DFT results

1. cubic Ag (Fm-3m): DFT-PBEsol mean linear thermal expansion coefficient at 300 K 16.86 10⁻⁶/K, mean Grüneisen parameter at 300 K 2.447, heat capacity at constant pressure at 300 K 25.33 J/(mol K), entropy at 298.15 K 41.33 J/(mol K); vs expt.: linear thermal expansion coefficient = 18.9 10⁻⁶/K (293 K), Grüneisen parameter = 2.4 (fcc, 298 K, from expansion, compressibility and heat capacity), heat capacity = 25.3 J/(mol K) (fcc, 293 K), standard entropy = 42.55 J/(mol K) (native silver, 298 K)
2. B2 AuLu (Pm-3m): DFT-PBEsol mean linear thermal expansion coefficient at 300 K 12.73 10⁻⁶/K, mean Grüneisen parameter at 300 K 2.085, heat capacity at constant pressure at 300 K 51.16 J/(mol K), entropy at 298.15 K 105.60 J/(mol K)
3. tetragonal CsPbClF2 (P4mm): PBEsol, harmonic ratio of the lowest phonon gap's upper edge to its lower (1 if there is no gap) by PBEsol 1, zero-point energy by PBEsol 21.8 meV per atom, vibrational entropy at 298 K by PBEsol 220.5 J/(mol K), harmonic heat capacity at 298 K by PBEsol 120.5 J/(mol K)
4. Ga3AlAs4 (P-4m2): PET-OMAD-S (machine-learned potential) lowest optical phonon at the zone centre (negative if imaginary) 63.41 cm⁻¹, mean linear thermal expansion coefficient at 300 K 5.810 10⁻⁶/K, mean Grüneisen parameter at 300 K 0.668, heat capacity at constant pressure at 300 K 185.12 J/(mol K), entropy at 298.15 K 259.52 J/(mol K)
5. rhombohedral ordered Al0.5Ga0.5N (R-3m): PET-OMAD-S (machine-learned potential) lowest optical phonon at the zone centre (negative if imaginary) 197.7 cm⁻¹, mean linear thermal expansion coefficient at 300 K 8.177 10⁻⁶/K, thermal expansion coefficient across the c axis at 300 K 9.263 10⁻⁶/K, thermal expansion coefficient along the c axis at 300 K 6.005 10⁻⁶/K, mean Grüneisen parameter at 300 K 1.809, heat capacity at constant pressure at 300 K 37.02 J/(mol K)
6. CsCuCd2Se3 (Ama2), element: Cs: a learned potential, harmonic, on a structure that the potential relaxed and DFT didn't ratio of the lowest phonon gap's upper edge to its lower (1 if there is no gap) by a learned potential 1, zero-point energy by a learned potential 20.6 meV per atom, vibrational entropy at 298 K by a learned potential 322.7 J/(mol K), mean frequency of Cs's vibrations by a learned potential 41 cm⁻¹, root-mean-square displacement of Cs along one axis at 298 K by a learned potential 0.204 Å
7. cubic Be3ZnTe4 (P-43m): PET-OMAD-S (machine-learned potential) mean linear thermal expansion coefficient at 300 K 7.162 10⁻⁶/K, mean Grüneisen parameter at 300 K 0.792, heat capacity at constant pressure at 300 K 173.20 J/(mol K), entropy at 298.15 K 237.84 J/(mol K)
8. tetragonal Pd2AgH2 (I4/mmm), element: H: PBEsol, harmonic, at constant volume harmonic heat capacity at 298 K by PBEsol 105.0 J/(mol K)
9. orthorhombic LaB2C4 (Cmmm): a learned potential, quasi-harmonic to first order, at constant pressure, on a structure that the potential relaxed and DFT didn't heat capacity at constant pressure at 300 K by a learned potential 86.8 J/(mol K)
10. orthorhombic YScO3 (Pnma): r²SCAN, harmonic, at constant volume harmonic heat capacity at 298 K by r2SCAN 98.0 J/(mol K)
11. cubic ReO3: r²SCAN, harmonic ratio of the lowest phonon gap's upper edge to its lower (1 if there is no gap) by r2SCAN 1.25, zero-point energy by r2SCAN 77.7 meV per atom, vibrational entropy at 298 K by r2SCAN 65.6 J/(mol K), harmonic heat capacity at 298 K by r2SCAN 70.8 J/(mol K); vs expt.: standard entropy = 69.3 J/(mol K) (298 K), heat capacity = 74.4 J/(mol K) (298 K)
12. Hf2Re3Ir (P63/mmc): PBEsol, harmonic ratio of the lowest phonon gap's upper edge to its lower (1 if there is no gap) by PBEsol 1, zero-point energy by PBEsol 24.5 meV per atom, vibrational entropy at 298 K by PBEsol 231.0 J/(mol K), harmonic heat capacity at 298 K by PBEsol 144.0 J/(mol K)
13. triclinic Rb3PbSc2O4 (P1): a learned potential, harmonic, at constant volume, on a structure that the potential relaxed and DFT didn't harmonic heat capacity at 298 K by a learned potential 213 J/(mol K)
14. KCo2As2 (I4/mmm), double counting: fixed, kelvin: 600: PBEsol+DMFT at 600 K with a fixed double counting, paramagnetic paramagnet's gap by DMFT 0.0 eV, mass enhancement by DMFT 1.3, electronic heat capacity coefficient γ by DMFT, per formula unit 6.4 mJ/(mol K²), paramagnet's largest lasting local moment along one axis by DMFT 0.1 μB, largest instantaneous local moment along one axis by DMFT 1.43 μB; vs expt.: KCo2As2 (I4/mmm): band gap = 0 eV (a metal, no gap), Sommerfeld coefficient = 6.9 mJ/(mol K²) (below 5 K, from the heat capacity, on a single crystal)
15. TeO3 (R-3c), element: Te: a learned potential, harmonic, on a structure that the potential relaxed and DFT didn't ratio of the lowest phonon gap's upper edge to its lower (1 if there is no gap) by a learned potential 1.25, zero-point energy by a learned potential 82.4 meV per atom, vibrational entropy at 298 K by a learned potential 59.2 J/(mol K), mean frequency of Te's vibrations by a learned potential 270 cm⁻¹, root-mean-square displacement of Te along one axis at 298 K by a learned potential 0.046 Å; vs expt.: standard entropy = 63.48 J/(mol K) (298 K)
16. monoclinic Dy3Te2S3 (C2/m): PBEsol, harmonic ratio of the lowest phonon gap's upper edge to its lower (1 if there is no gap) by PBEsol 1.11, zero-point energy by PBEsol 28.3 meV per atom, vibrational entropy at 298 K by PBEsol 303.2 J/(mol K), harmonic heat capacity at 298 K by PBEsol 188.8 J/(mol K)
17. rhombohedral ordered RuGe0.25Si0.75 (R3): DFT-PBEsol lowest optical phonon at the zone centre (negative if imaginary) 148.3 cm⁻¹, mean linear thermal expansion coefficient at 300 K 5.719 10⁻⁶/K, mean Grüneisen parameter at 300 K 1.378, heat capacity at constant pressure at 300 K 44.10 J/(mol K), entropy at 298.15 K 47.88 J/(mol K)
18. cubic ordered Mg0.5Hg0.5 (Pm-3m): PET-MAD corrected by r²SCAN, by thermodynamic integration melting point 726 K, heat of fusion by a potential corrected by DFT 9.5 kJ/mol, change of volume on melting by a potential corrected by DFT 9.7 %; vs expt.: melting point = 630 °C (congruent, approximate, thermal analysis)
19. anti-CdCl2-type Cs2O, P = 4.5 GPa: DFT-PBEsol lowest optical phonon at the zone centre (negative if imaginary) 66.82 cm⁻¹, mean linear thermal expansion coefficient at 300 K 16.50 10⁻⁶/K, thermal expansion coefficient across the c axis at 300 K 44.12 10⁻⁶/K, thermal expansion coefficient along the c axis at 300 K -38.72 10⁻⁶/K, mean Grüneisen parameter at 300 K 1.298, heat capacity at constant pressure at 300 K 72.81 J/(mol K); vs expt.: Cs2O (R-3m) at ambient pressure: heat capacity = 76 J/(mol K) (298 K)
20. beta-CoAl, P = 6 GPa: DFT-PBEsol mean linear thermal expansion coefficient at 300 K 7.816 10⁻⁶/K, mean Grüneisen parameter at 300 K 1.590, heat capacity at constant pressure at 300 K 43.10 J/(mol K), entropy at 298.15 K 40.08 J/(mol K); vs expt.: CoAl (cubic, Pm-3m) at ambient pressure: standard entropy = 54.4 J/(mol K) (298 K)
21. tetragonal LiPtH (P4/mmm), element: H: r²SCAN, harmonic ratio of the lowest phonon gap's upper edge to its lower (1 if there is no gap) by r2SCAN 1.89, zero-point energy by r2SCAN 91.3 meV per atom, vibrational entropy at 298 K by r2SCAN 59.1 J/(mol K), mean frequency of H's vibrations by r2SCAN 994 cm⁻¹, mean force constant of H by r2SCAN 63 N/m, root-mean-square displacement of H along one axis at 0 K by r2SCAN 0.1357 Å
22. hexagonal MoB2 (P63/mmc): DFT-PBEsol entropy at 298.15 K 35.49 J/(mol K)
23. cubic HfSc3N4 (Pm-3m): PET-OMAD-S (machine-learned potential) mean linear thermal expansion coefficient at 300 K 7.492 10⁻⁶/K, mean Grüneisen parameter at 300 K 1.660, heat capacity at constant pressure at 300 K 150.80 J/(mol K), entropy at 298.15 K 124.96 J/(mol K)
24. zinc-blende CdS (F-43m): DFT (LDA) mean linear thermal expansion coefficient at 300 K 3.142 10⁻⁶/K, mean Grüneisen parameter at 300 K 0.404, heat capacity at constant pressure at 300 K 46.06 J/(mol K), entropy at 298.15 K 71.06 J/(mol K); vs expt.: CdS (P63mc): heat capacity = 47.6 J/(mol K) (300 K), standard entropy = 17 cal/(mol K) (298.16 K); CdS (hexagonal, P63mc): linear thermal expansion coefficient = 4 10⁻⁶/K (300 K); CdS (wurtzite, P63mc): Grüneisen parameter = -0.8 (low-temperature limit, from thermal expansion)
25. trigonal SrCd2As2 (P-3m1): DFT-PBEsol entropy at 298.15 K 208.40 J/(mol K)
26. cubic KI (Fm-3m): DFT (LDA) mean linear thermal expansion coefficient at 300 K 33.27 10⁻⁶/K, mean Grüneisen parameter at 300 K 1.565, heat capacity at constant pressure at 300 K 51.40 J/(mol K), entropy at 298.15 K 101.74 J/(mol K); vs expt.: linear thermal expansion coefficient = 43 10⁻⁶/K (rock-salt), Grüneisen parameter = 1.63 (298.15 K, thermodynamic), heat capacity = 52.9 J/(mol K) (298 K), standard entropy = 106.32 J/(mol K) (298.15 K)
27. VH2 (Fm-3m), element: H: a learned potential, harmonic, at constant volume, on a structure that the potential relaxed and DFT didn't harmonic heat capacity at 298 K by a learned potential 26.1 J/(mol K)
28. rhombohedral CaTi3N4 (R-3m): PBEsol, quasi-harmonic to first order, at constant pressure heat capacity at constant pressure at 300 K by PBEsol 154.4 J/(mol K)
29. cubic La4Pt3 (I-43d): PET-MAD, harmonic, at constant volume, on a structure that the potential relaxed and DFT didn't harmonic heat capacity at 298 K by a learned potential 172.9 J/(mol K)
30. rhombohedral ordered Al0.5Ga0.5F3 (R-3): PET-OMAD-S (machine-learned potential) mean linear thermal expansion coefficient at 300 K 22.75 10⁻⁶/K, thermal expansion coefficient across the c axis at 300 K 35.12 10⁻⁶/K, thermal expansion coefficient along the c axis at 300 K -1.984 10⁻⁶/K, mean Grüneisen parameter at 300 K 0.768, heat capacity at constant pressure at 300 K 80.08 J/(mol K), entropy at 298.15 K 78.52 J/(mol K)
31. CaNi2As2 (I4/mmm), element: Ni: PBEsol, harmonic ratio of the lowest phonon gap's upper edge to its lower (1 if there is no gap) by PBEsol 1, zero-point energy by PBEsol 31.2 meV per atom, vibrational entropy at 298 K by PBEsol 168.0 J/(mol K), harmonic heat capacity at 298 K by PBEsol 117.0 J/(mol K), mean frequency of Ni's vibrations by PBEsol 159 cm⁻¹, root-mean-square displacement of Ni along one axis at 298 K by PBEsol 0.109 Å
32. tetragonal CsInSe2 (I4/mcm): PET-OMAD-S (machine-learned potential) entropy at 298.15 K 185.08 J/(mol K)